The measured electron affinity of Rb is 47 kJ/mol.

What is the electron affinity of Sr? It is 5.0 kJ/mol.

Y's electron affinity is 30 kJ/mol.

The electron affinity of the Zr atom is 42 kJ/mol.

The element Nb has an electron affinity of 89 kJ/mol.

Tables give the electron affinity of Mo as 72 kJ/mol.

The electron affinity of Ru is 101 kJ/mol.

The element Rh has an electron affinity of 110 kJ/mol.

Tables give the electron affinity of Pd as 54 kJ/mol.

The electron affinity of Ag is 126 kJ/mol.